| Compound | Symmetry | Case | Method | Remark | Result | expt. |
|---|---|---|---|---|---|---|
| film of WNi4 on AlGaN2(000-1) | - | - | r2SCAN with HSE06 band edges | this method failed its lab check | electron barrier height 2.46 eV; hole barrier height 1.72 eV | - |
| cuprostibite (dicopper antimonide) | - | - | r²SCAN | - | bulk modulus 102 GPa | - |
| Cu2MnSn | Fm-3m, cubic | - | r²SCAN | - | saturation magnetisation μ_0M_s 0.81 T; electron spin polarisation at ε_F -21 % | saturation moment per atom 1.028 μB (saturation magnetisation) |
| Ba2Mn(AsO4)2 | P21/c, monoclinic | - | r2SCAN+U | - | G 24.4 GPa; elastic modulus (E) 64.6 GPa; ν 0.32; crystallographic density D_x 4.78 g/cm^3; bulk modulus 60.6 GPa; universal anisotropy index (5G_V/G_R + K_V/K_R − 6) 0.57 | - |
| BaSrRhGe | R3m | - | r²SCAN | - | basal-plane ρλ 13.06 10⁻¹⁶ Ω m²; (ρλ)_c 172.5 10⁻¹⁶ Ω m² | - |
| BiAuO3 | Pbcm | at 300 K | r²SCAN | - | κ_ph 1.7 W m-1 K-1; isotope-pure lattice thermal conductivity (LTC) 1.7 W m-1 K-1; κ_ph with boundary scattering for 100 nm grains 1.5 W m-1 K-1; lattice thermal diffusivity α_L 0.72 mm²/s; volumetric heat capacity at constant volume 2.29 MJ/(m³ K); heat-capacity-weighted mean anharmonic linewidth relative to frequency (%) 5.2 | - |
| LaNpO4 | P4/mmm | - | r2SCAN+U | - | crystallographic density D_x 8.85 g/cm^3; energy relative to competing phases 74 meV per atom | - |
| Lu2TlC | P63/mmc | - | r²SCAN | - | G 51 GPa; elastic modulus (E) 127 GPa | - |